[DFT (PBEsol)] Ba₃V₂O₈ (R3̄m, No. 166): lattice parameter along the a axis = 5.736 Å, lattice parameter c = 21.16 Å; vs expt.: a = 5.773, c = 21.339 Å (diffraction)